We ran DFT-r2SCAN on ZnBeS2 (space group I-42d) (at 600 K) and found that its κ<sub>lat</sub> is 9.0 W m⁻¹ K⁻¹, its isotopically pure lattice thermal conductivity is 9.2 W m⁻¹ K⁻¹, its κ<sub>ph</sub> with boundary scattering for 100 nm grains is 4.3 W m⁻¹ K⁻¹, its lattice contribution to the thermal diffusivity is 3.9 mm²/s, its C<sub>V</sub> per unit volume is 2.33 MJ/(m³ K) and its heat-capacity-weighted anharmonic linewidth-to-frequency ratio in percent is 1.6. We ran r2SCAN+rVV10 on TlLaOSe (space group C2/m) and found that its mean Bader basin volume V<sub>Bader</sub> of Tl is 30.1 Å^3, its mean Bader basin volume V<sub>Bader</sub> of La is 19.5 Å^3, its mean Bader basin volume V<sub>Bader</sub> of O is 13.1 Å^3 and its mean Bader basin volume V<sub>Bader</sub> of Se is 33.0 Å^3. When EuC<sub>2</sub> (space group C2/c) is calculated with DFT-r2SCAN, the net magnetization is 0.00 Bohr magnetons per atom. When it is measured, the saturation moment per atom is 2.233 μB (ceramic, 2.5 K, vibrating sample magnetometry up to 14 T). We ran r2SCAN+rVV10 on Pd<sub>2</sub>Se<sub>3</sub> (space group Cmcm) and found that its pressure shift rate of the highest-frequency vibrational mode is 1.6 cm-1/GPa, its mode Grüneisen parameter of the highest-frequency phonon is 0.18, its minimum Grüneisen coefficient of vibrational modes with wavenumbers of at least 50 cm-1 is -0.5 and its K is 29 GPa. We ran BEEF-vdW on AgCu (space group P6<sub>3</sub>/mmc) and found that its lowest zone-centre optic mode frequency (negative when imaginary) is 74.83 cm^-1. When Sr<sub>2</sub>MgAl<sub>7</sub> (space group P-4m2) is calculated with DFT-r2SCAN (remark: metallic, and in good metals electrons carry most of the heat), the electronic thermal conductivity LσT at 300 K (Wiedemann–Franz) is 43 W m⁻¹ K⁻¹, the K/G is 1.42, the longitudinal elastic wave velocity (v<sub>l</sub>) is 6.12 km/s, the shear wave velocity is 3.69 km/s, the average acoustic velocity is 4.08 km/s, the Debye temperature is 428 K and the glass limit of κ<sub>lat</sub> is 0.93 W m⁻¹ K⁻¹. When SrLa<sub>2</sub>Ta<sub>2</sub>N<sub>6</sub> (space group I4/mmm) is calculated with r2SCAN+SOC (remark: The undoped crystal's own electrons and holes change the coefficient by 10 μV/K or more up to 10¹⁹ per cm³ at 600 K and up to 10²⁰ at 900 K, and the second set's often at heavier doping and lower temperature too. Those values, of which some even have their sign reversed, hang on the gap, and on giving electrons and holes the same relaxation time. r2SCAN usually makes a gap too narrow. HSE06 gives these bands a gap of 0.84 eV), the Seebeck coefficient at zero doping and T = 300 K is -330 uV/K, the Seebeck coefficient at zero doping and T = 600 K is -166 uV/K and the Seebeck coefficient at zero doping and T = 900 K is -120 uV/K. When Rb<sub>2</sub>CdGeTe<sub>4</sub> (space group I-42m) (temperature: 300) is calculated with DFT-HSE06, the largest principal value of the lattice thermal conductivity tensor at 300 K (HSE06, phonon BTE) is 1.15 W m⁻¹ K⁻¹, the isotopically pure mean κ<sub>L</sub> at 300 K (HSE06, BTE) is 0.66 W m⁻¹ K⁻¹, the Γ<sub>4ph</sub>/Γ<sub>total</sub> of heat-carrying modes (300 K, BTE, HSE06) is 15.9 %, the κ-weighted median phonon MFP (HSE06, BTE, 300 K) is 8.7 nm, the lattice thermal conductivity along the a axis at 300 K from the Boltzmann transport equation with HSE06 is 0.40 W m⁻¹ K⁻¹ and the HSE06 phonon thermal conductivity in the b direction at 300 K from Boltzmann transport theory is 0.40 W m⁻¹ K⁻¹. When Sr<sub>2</sub>AuSb (space group Fm-3m) is calculated with r2SCAN+rVV10, the hydrostatic pressure coefficient of the energy gap is -28.4 meV/GPa, the computed change in band gap per unit volumetric strain is 1.22 eV and the bulk modulus B is 42.9 GPa. When BaRuSbO6 (space group P312) is calculated with AM05 (remark: doubtful: it includes the strain energy of another functional's geometry), the formation energy per atom is -1.60 eV/atom. When MgRhAs (space group P4/nmm) is calculated with DFT-r2SCAN, the formation energy per atom is -0.60 eV/atom. When LaNiCuAl (space group R3m) is calculated with DFT-r2SCAN, the abs. cross section per particle volume (small sphere in water, 400–700 nm) is 22 μm²/μm³ and the abs. cross section per particle volume (small sphere in water, 700–1350 nm) is 5.1 μm²/μm³. We ran r2SCAN+rVV10 on the cubic ZrN(100)/hexagonal MgTe(10-10) interface (remark: this method failed a lab check: work of separation) and found that its interfacial work of separation is 0.70 J/m². When PuMg<sub>2</sub>CrH<sub>8</sub> (space group P-3m1) is calculated with DFT-r2SCAN, the formation energy per atom is -0.28 eV/atom. We ran DFT-r2SCAN on SrPdAg<sub>4</sub> (space group P-6m2) (on the lattice of SrPdCu4) (remark: without LO-TO splitting) and found that its maximum zone-center phonon frequency (no LO-TO splitting) is 347 cm^-1. We ran r2SCAN+rVV10 with HSE06 band edges on cubic BAs(110)/orthorhombic SrSnO<sub>3</sub>(001) and found that its valence band step from SrSnO<sub>3</sub> to BAs is 3.73 eV and its conduction band step from SrSnO<sub>3</sub> to BAs is 1.91 eV. When Ta<sub>2</sub>RhSe<sub>6</sub> (space group C2/m) is calculated with r2SCAN+rVV10, the imaginary dielectric function ε<sub>2</sub> (interband only) at 0.5 eV is 11, the imaginary dielectric function ε<sub>2</sub> (interband only) at 0.75 eV is 9.5, the imaginary dielectric function ε<sub>2</sub> (interband only) at 1 eV is 6.9, the imaginary dielectric function ε<sub>2</sub> (interband only) at 1.25 eV is 4.8, the imaginary dielectric function ε<sub>2</sub> (interband only) at 1.5 eV is 5.9 and the imaginary dielectric function ε<sub>2</sub> (interband only) at 2 eV is 8.9. We ran DFT-r2SCAN on Hf<sub>2</sub>Fe<sub>2</sub>Al (space group Cmmm) and found that its PDOS(E<sub>F</sub>) of hafnium 5d orbitals per eV per atom of Hf is 0.53, its PDOS(E<sub>F</sub>) of iron 3d orbitals per eV per atom of Fe is 0.64 and its PDOS(E<sub>F</sub>) of aluminum 3p orbitals per eV per atom of Al is 0.21. When CoMnFeO<sub>4</sub> (space group P4<sub>1</sub>22) is calculated with r2SCAN+U, the magnitude of the Mn quadrupole coupling constant is 33.9 MHz, the highest nuclear quadrupole resonance frequency of manganese is 9.96 MHz, the V<sub>zz</sub> at the Fe nucleus is 4.81 ×10²¹ V/m² and the Fe-site field-gradient asymmetry parameter is 0.73. When C<sub>10</sub>H<sub>4</sub>N<sub>4</sub>S<sub>4</sub> (space group P2<sub>1</sub>/c) is calculated with DFT-HSE06, the computed VBM–CBM gap is 2.21 eV. Experimentally, it has an optical gap of 2.61 eV (powder, diffuse reflectance). When RbNaAgF<sub>6</sub> (space group C2) is calculated with DFT-HSE06, the computed minimum direct band gap is 2.24 eV. When SrBi<sub>2</sub>O<sub>6</sub> (space group P-31m) is calculated with DFT-HSE06, the computed minimum direct band gap is 2.95 eV. When Sn5HgSe6 (space group C2/m) is calculated with DFT-PBEsol, the lattice constant a is 7.241 Å, the unit-cell edge length b is 12.48 Å, the lattice parameter c is 7.232 Å, the crystal density is 6.826 g/cm^3, the mean NN distance is 2.943 Å and the conventional unit-cell parameter β is 109.3 °. We ran r2SCAN+rVV10 with HSE06 band edges on Fe on Mg's site in AgMg2InTe4 (space group I-42m) (in the growth that favours it most) and found that its formation energy at the VBM for charge state +1 is -0.13 eV, its formation energy at the VBM for charge state 0 is 0.42 eV, its formation energy at the VBM for charge state -1 is 2.17 eV and its formation energy at the VBM for charge state -2 is 4.95 eV.